crystal & symmetry & system & functional & remark & result & experiment \\
\hline
Tl2Sc2PaSe6 & C2/m & - & r²SCAN+rVV10 & - & E above hull 24 meV atom⁻¹; E_coh 4.77 eV per atom; ρ 6.26 g/cm3; ΔH_f (incl. SOC) -1.453 eV per atom & - \\
Zn3Si2O7 & P21 & - & r²SCAN & - & cell volume per atom 12.1 Å^3/atom & - \\
SrSc2O4 & C2/c & - & r²SCAN & - & E above hull 29 meV atom⁻¹; E_coh 6.65 eV per atom; ρ 4.28 g/cm3 & SrSc2O4 (Pnma): density 4.59 g/cm³ \\
zinc indium selenide (100) covered by cubic carbon(100) & - & - & r²SCAN+rVV10 & - & smallest cross-interface atomic separation 1.93 angstrom & - \\
Cu11Sb3 & Pm & neutral Cu antisite on the Sb site (site 1 of 3), 28 atoms per supercell & r²SCAN & - & mean outward relaxation of the nearest neighbours around the defect -0.130 angstrom; max. displacement of host atoms 0.184 angstrom & - \\
P63/mmc Ti(0001) on P42/nmc ZrO2(100), fit 4 & - & - & r²SCAN+rVV10 with HSE06 band edges & this method failed a lab check: a barrier's change between two metals on one substrate & barrier height Φ_Bn 0.379 eV; barrier height Φ_Bp 5.31 eV & - \\
TaPd2 & Immm & - & r²SCAN & - & cell volume per atom 15.5 Å^3/atom & volume 15.36 Å³/atom (diffraction) \\
double perovskite Ca3ReO6 & - & - & r²SCAN & - & b-axis electron effective mass 1.5 m0; m_e*[100] 1.7 m0; out-of-plane (⊥ ab) electron effective mass m* 9.1 m0 & - \\
Mg2HgSe3 & Cc & Se antisite on the Hg site, in the growth regime where the defect forms most readily & r²SCAN+rVV10 with HSE06 band edges & further charges may be stable & formation energy E_f of the defect with charge +2 for a Fermi level at the top of the valence band 0.60 eV; formation energy E_f of the defect with charge +1 for a Fermi level at the top of the valence band 0.97 eV; formation energy E_f of the defect with charge 0 for a Fermi level at the top of the valence band 1.64 eV; formation energy E_f of the defect with charge -1 for a Fermi level at the top of the valence band 3.45 eV; formation energy E_f of the defect with charge -2 for a Fermi level at the top of the valence band 5.22 eV & - \\
Na3Cd2AsO6 & C2/m & vanadium at the Cd position & r²SCAN with HSE06 band edges & - & E_ZPL (electron capture, initial charge +2) 1.64 eV; E_rel (e⁻ capture at q = +2) 1.02 eV; average phonon energy for electron capture in charge state +2 54 meV; lower bound on the electron–phonon coupling strength (Huang–Rhys S) for electron capture at defect charge +2 18.8 & - \\
C8H6Se2 & P21/c & at the lattice parameters of C8H6S2 & r²SCAN+D3(BJ) & doubtful & average electron effective mass 1.91 m0 & - \\
YMg2In3 & Cmmm & (010)-oriented surface & r²SCAN & - & γ_surf 0.86 J/m^2 & - \\